[r2SCAN meta-GGA] TiW7 (Im-3m), Ti 2p core electrons, reference: titanium, in space group 194: binding energy relative to the Fermi level = 453.23 eV, chemical shift of the core level = -0.57 eV, initial-state contribution to the core-level shift = -0.90 eV, final-state contribution to the CLS = 0.33 eV
[r2SCAN+U] Cu2NiF6 (C2/c): distance to the convex hull = 87 meV atom⁻¹, ρ_calc = 4.81 g/cm^3
[r2SCAN + SOC] Ba2Ag2SbP (P-6m2) (remark: The undoped crystal's own electrons and holes change the coefficient by 10 μV/K or more up to 10¹⁸ per cm³ at 300 K, up to 10¹⁹ at 600 K and up to 10²⁰ at 900 K, and the second set's often at heavier doping and lower temperature too. Those values hang on the gap, and on giving electrons and holes the same relaxation time. r2SCAN usually makes a gap too narrow. HSE06 gives these bands a gap of 0.38 eV): electrical conductivity per relaxation time σ/τ of the undoped material at room temperature = 0.18 ×10¹⁸ per Ω m s, electrical conductivity per relaxation time σ/τ of the undoped material at 600 K = 1.5 ×10¹⁸ per Ω m s, electrical conductivity per relaxation time σ/τ of the undoped material at 900 K = 4.1 ×10¹⁸ per Ω m s
[r2SCAN meta-GGA] Ta3Mo4Re2Fe (P4/mmm), (001) face: E_surf = 3.10 J/m2
[r2SCAN meta-GGA] Ag7Al (Fm-3m), Ge atom occupying an Al lattice site (Ge_Al), 1 in 4: a-axis lattice constant = 8.174 Å, ⟨dNN⟩ (dopant site, 12-fold coordination) = 2.916 Å, lattice volume change on a per-atom basis = 0.388 %
[r2SCAN meta-GGA] Au14ZnGa (Cmmm): intensity reflection coefficient at 450 nm = 47 %, intensity reflection coefficient at 550 nm = 60 %, intensity reflection coefficient at 633 nm = 82 %, intensity reflection coefficient at 650 nm = 84 %
[r2SCAN meta-GGA] Rh3IrCu (P-1): shortest Ir–Ir distance = 2.61 Å, minimum rhodium–iridium bond distance d_min = 2.63 Å, minimum rhodium–copper bond distance d_min = 2.64 Å, shortest Rh–Rh distance = 2.64 Å
[r2SCAN meta-GGA] Y2PdGa2 (C2/m): elastic constant C44 = 48.5 GPa, elastic constant C55 = 46.7 GPa, elastic constant C66 = 43.0 GPa, elastic constant C15 = -7.8 GPa, elastic constant C25 = 12.1 GPa, elastic constant C35 = 1.5 GPa
[HSE06 hybrid DFT] Cs4RbCd3F12 (Im-3m): theoretical energy gap for one spin direction = 6.56 eV
[r2SCAN+rVV10] ZrMo2(100)/BaSe(100) interface (remark: this method failed a lab check: work of separation): work of separation W_sep = 1.24 J/m2
[GGA-PBEsol] spinel zinc gallium oxide: lowest zone-center optical phonon frequency (negative if imaginary) = 127.4 cm-1, average high-frequency dielectric constant = 4.249, isotropically averaged refractive index n(λ → ∞) = 2.061, extraordinary minus ordinary refractive index = 0.000 [expt.: electronic permittivity = 3.78 (single crystal, infrared ellipsometry), refractive index = 2.074 (spinel, single crystal, at 300 nm, ellipsometry)]
[r2SCAN meta-GGA] MgLaYAl (F-43m): enthalpy of formation = -0.30 eV per atom